Simulation summary

- NiPt₃Sb₄Sc₄ (space group P4̄3m): PET-OMAD-S (machine-learned potential) mean coefficient of linear thermal expansion at T = 300 K 9.258 ×10⁻⁶ K⁻¹, mean Gruneisen parameter ⟨γ⟩ (300 K) 1.649, molar heat capacity at constant pressure and 300 K 286.7 J/(mol K), entropy (298.15 K) 407.9 J/(mol K)
- Ag2Ga2Te3Se (space group C2): r2SCAN+rVV10 phonon contribution to the entropy (T = 50 K) 71.2 J/(mol K), phonon contribution to the entropy (T = 100 K) 156.0 J/(mol K), phonon contribution to the entropy (T = 200 K) 274.4 J/(mol K), phonon contribution to the entropy (T = 298 K) 349.6 J/(mol K), phonon contribution to the entropy (T = 600 K) 486.4 J/(mol K), phonon contribution to the entropy (T = 1000 K) 588.0 J/(mol K)
- Nb6SnTe (space group Pm-3): r2SCAN E above hull 0.0 meV per atom, cohesive energy 5.79 eV per atom, DOS at the Fermi level 0.32 per eV per atom, bare Sommerfeld coefficient 6.08 mJ/(mol K²), crystallographic density D_x 9.05 g/cm³, formation enthalpy with spin-orbit coupling -0.273 eV per atom
- In₄PtSc (space group Cmcm): r2SCAN E above hull 78 meV per atom, cohesive energy 3.69 eV per atom, DOS at the Fermi level 0.26 per eV per atom, bare Sommerfeld coefficient 3.66 mJ/(mol K²), crystallographic density D_x 8.68 g/cm³, formation enthalpy with spin-orbit coupling -0.473 eV per atom
- NbPd₂Pt₉ (space group P4/mmm): r2SCAN E above hull 32 meV per atom, cohesive energy 5.77 eV per atom, DOS at the Fermi level 1.12 per eV per atom, bare Sommerfeld coefficient 31.6 mJ/(mol K²), crystallographic density D_x 18.6 g/cm³, formation enthalpy with spin-orbit coupling -0.280 eV per atom
- CaMnO₆Si₂ (space group C2/c): r2SCAN+U V(300 K) 11.72 Å3/atom, theoretical density at a temperature of 300 K 3.50 g/cm³, B_static 101 GPa, K(T = 0 K) 96 GPa, K(T = 300 K) 93 GPa, constant-pressure heat capacity at 300 K 173 J/(mol K); vs expt.: volume = 11.48 Å³/atom (diffraction), density = 3.45 g/cm³ (johannsenite), bulk modulus = 97.3 GPa (single crystal, high-pressure single-crystal X-ray diffraction)
- HfZr3O (space group Pm-3m): PBEsol lowest zone-center optical phonon frequency (negative if imaginary) 139.9 cm^-1, mean coefficient of linear thermal expansion at T = 300 K 6.745 ×10⁻⁶ K⁻¹, mean Gruneisen parameter ⟨γ⟩ (300 K) 1.349, molar heat capacity at constant pressure and 300 K 115.70 J/(mol K), entropy (298.15 K) 159.45 J/(mol K)
- AuPd₂Ra₂ (space group Cmmm): r2SCAN, harmonic ω_upper/ω_lower of the lowest phonon gap (r2SCAN, 1 if none) 1, vibrational zero-point energy at the r²SCAN level 12.5 meV per atom, harmonic vibrational entropy at 298 K from r2SCAN 275.0 J/(mol K)
- Nb2CrRuN2 (space group P4mm): PBEsol+DMFT electronic specific-heat coefficient γ 20.100 mJ/(mol K²)
- amorphous Al35Hf24Si24Zr17 oxynitride with 9% N: r2SCAN+rVV10 (remark: a learned potential made the glass) vibrational contribution to the entropy at 300 K 1.94 k_B per atom, zero point energy E_ZP 84.7 meV per atom
- O₆PtSr₃Zn (space group R3̄c): r2SCAN K(T = 300 K) 114 GPa, constant-pressure heat capacity at 300 K 234 J/(mol K), heat capacity per unit mass at 300 K 0.378 J/g·K
- B₆Sc₂Ti (space group P6/mmm): r2SCAN lowest zone-center optical phonon frequency (negative if imaginary) 291.8 cm^-1, mean coefficient of linear thermal expansion at T = 300 K 5.508 ×10⁻⁶ K⁻¹, mean Gruneisen parameter ⟨γ⟩ (300 K) 1.286, molar heat capacity at constant pressure and 300 K 142.29 J/(mol K), entropy (298.15 K) 94.32 J/(mol K)